Calculated properties

Sr3Zn2In9 [Immm]
functional: r2SCAN meta-GGA
imaginary part of the dielectric constant due to interband transitions at 0.5 eV: 99
imaginary part of the dielectric constant due to interband transitions at 0.75 eV: 56
imaginary part of the dielectric constant due to interband transitions at 1 eV: 40
imaginary part of the dielectric constant due to interband transitions at 1.25 eV: 35
imaginary part of the dielectric constant due to interband transitions at 1.5 eV: 30
imaginary part of the dielectric constant due to interband transitions at 2 eV: 25

orthorhombic Sc5As4Te [Immm]
functional: DFT (PBEsol)
density of states N(E) averaged over approximately EF ± 0.2 eV: 0.211 states/eV per atom

tetragonal Pd4CuAu [P4/mmm]
functional: r2SCAN meta-GGA
unscreened Drude plasma energy: 5.89 eV
minimum unscreened plasma energy over polarizations: 5.42 eV
plasmonic quality factor −ε1/ε2 at 633 nm: 0.67
solar-weighted absorptance of an optically thick sample: 30 %
light transmittance τv of a 10 nm layer: 26 %
width of the hyperbolic region: 0.00 eV

glassy Hf–Ge–O (31 at.% Hf, 2.3 at.% Ge and 66.7 at.% O)
functional: r²SCAN+rVV10
remark: a learned potential made the glass
optical dielectric constant: 4.27
relative permittivity εr (static): 19.5

V4Mo2Cr3 [P-3m1]
functional: r2SCAN meta-GGA
ħω_p: 4.33 eV
root-mean-square Fermi velocity: 3.54 ×10⁵ m/s
bulk resistivity × electron mean free path: 10.4 ×10⁻¹⁶ Ω m²
lowest free-carrier plasma energy: 4.13 eV
largest principal plasma frequency: 4.42 eV
resistivity–mean free path product along the best axis: 9.55 ×10⁻¹⁶ Ω m²

orthorhombic AgPtAuO4 [Imma]
functional: r2SCAN meta-GGA
ρλ along the worst axis: 827 ×10⁻¹⁶ Ω m²

orthorhombic lithium orthovanadate [Pmn2_1]
functional: r2SCAN meta-GGA
crystallographic density Dx: 2.69 g cm⁻³
decomposition energy ΔEd (compound minus competing phases): -154 meV per atom
cohesive energy of the solid: 5.15 eV/atom

tetragonal BaZrN2 [P4/nmm]
functional: an optimally tuned hybrid (PBE-based)
tuned short-range Fock exchange fraction α: 14.8 %
mean-square spread of the Wannier orbital chosen for optimal tuning: 2.66 Å²

orthorhombic Sr4MnRuO8 [Cmmm]
functional: r²SCAN+U
calculated smallest valence-to-conduction band separation at the same k-point: 0.33 eV

trigonal tin diselenide [P-3m1], temperature: 300
functional: Boltzmann equation in PET-MAD, on a structure that the potential relaxed and DFT didn't
orientationally averaged κph at room temperature from the BTE with MLIP force constants: 5.09 W/m-K
κph at room temperature along the most thermally conductive direction, from the BTE using a machine learning potential (MLP): 7.30 W/m-K
min. principal κL (300 K, BTE, MLIP): 0.65 W/m-K
ratio of κL along the most conductive direction to that along the least conductive at room temperature (Boltzmann transport, ML interatomic potential): 11.20
direction-averaged LTC in the isotopically pure limit at room temperature (MLP-based phonon BTE): 5.17 W/m-K
phonon ⟨Γ/ω⟩ at room temperature (MLIP, BTE): 1.96 %
experiment: thermal conductivity 0.9 W/(m K) (single crystal, along c, 300 K, laser flash)

tetragonal mercury indium selenide [I-4]
functional: r²SCAN+rVV10
bulk modulus K: 34 GPa

tetragonal LaCrAsO [P4/nmm]
functional: r2SCAN meta-GGA
elastic constant C11: 127 GPa
elastic constant C12: 54.7 GPa
elastic constant C13: 64.0 GPa
elastic constant C33: 93.2 GPa
elastic constant C44: 43.9 GPa
elastic constant C66: 54.0 GPa

La4Ti3O12 [R-3]
functional: HSE06 hybrid DFT
net magnetic moment μ: 0.0 μB per atom

V5W4Ru, (101) film, about 9 Å thick ({510} on the underlying cubic axes), with Nb for the outermost V
functional: DFT (PBEsol)
calculated bandgap energy: 0.0 eV

orthorhombic CuSi2P3 [Imm2]
functional: r2SCAN meta-GGA
density of states at the Fermi level: 0.050 per eV per atom

ordered inverse spinel zinc orthostannate [P4_122], neutral vacant Zn site, site 4a at 0 0.22 0, Zn-rich
functional: r2SCAN meta-GGA
formation energy: 6.1 eV

ErTmO2S [P3m1]
functional: r2SCAN meta-GGA
remark: 4f levels left out
ΔE_hull: 1 meV per atom
crystallographic density Dx: 8.49 g cm⁻³

cubic NiInGe [F-43m]
functional: optPBE-vdW
wavenumber of the lowest-lying optical phonon at the Brillouin zone centre (negative if imaginary): 135.3 cm^-1

tetragonal Ca2TcO4 [I4/mmm]
functional: r2SCAN meta-GGA
calculated bandgap energy: 0.0 eV

cubic Cs2MnCl6 [Fm-3m]
functional: r²SCAN+U+rVV10
bulk modulus K: 16 GPa

SrTiSi3O9 [P-6c2], at 600 K
functional: r2SCAN meta-GGA
50% quantile of the κL-weighted phonon frequency distribution for a 100 nm grain size: 120 cm^-1
90% quantile of the κL-weighted phonon frequency distribution for a 100 nm grain size: 438 cm^-1

CaPdO3 [Cmcm]
functional: r2SCAN meta-GGA
energy offset between the first and second valence bands: 0.25 eV

(131)-oriented orthorhombic TaVB3 surface [Cmcm], outermost layer B, subsurface B and VB
functional: r2SCAN meta-GGA
isotropic part of the surface stress tensor (positive for tension): 4.1 N/m

(100)-oriented tetragonal MgPd8 surface [I4/mmm], 16.5 Å film
functional: HSE06 hybrid DFT
remark: doubtful: it includes the strain energy of another functional's geometry
E_surf: 1.6 J/m²

rhombohedral Cu3NbSeS3 [R3m], at 600 K
functional: r2SCAN meta-GGA
κph ∥ a: 2.1 W/m-K
lattice thermal conductivity κl in the b direction: 2.1 W/m-K
lattice thermal conductivity κl in the c direction: 2.3 W/m-K

rhombohedral Ba2MgAu6Al [R-3m]
functional: r2SCAN meta-GGA
ρλ along the worst axis: 53.3 ×10⁻¹⁶ Ω m²

scheelite lutetium orthovanadate, at 600 K
functional: r2SCAN meta-GGA
median mean free path of heat-carrying phonons: 15 nm
v_median of heat-carrying phonons: 2.9 km/s
median relaxation time of heat-carrying phonons: 3.8 ps

tetragonal Si3Ge(112) [diamond structure (110)]/cubic GaN(110) junction
functional: r²SCAN+rVV10 with HSE06 band edges
valence band step from GaN to Si3Ge: 2.13 eV
conduction band step from GaN to Si3Ge: -0.0448 eV

orthorhombic BiMg2CrO6 [Cmcm]
functional: r²SCAN+U
Cr atomic magnetic moment μ(Cr): 0.77 μ_B

Sr5(AsO4)3Cl apatite
functional: r2SCAN meta-GGA
effective hole mass parallel to the ab plane: 6.2 mₑ
hole effective mass along the c axis: 6.8 mₑ

4H-silicon carbide, pair made of a B dopant on a Si site and a vacant Si site
functional: HSE06 hybrid DFT
remark: B_Si–v_Si(0) can rearrange into a lower defect; B_Si–v_Si can rearrange into a lower defect; v_Si can rearrange into a lower defect
E_bind (energy released on pairing) for EF at the VBM: 0.94 eV
E_bind (energy released on pairing) for neutral defects: 0.94 eV

tetragonal Y2AuZn [P4/mmm]
functional: r2SCAN meta-GGA
wavenumber of the lowest-lying optical phonon at the Brillouin zone centre (negative if imaginary): 75.35 cm^-1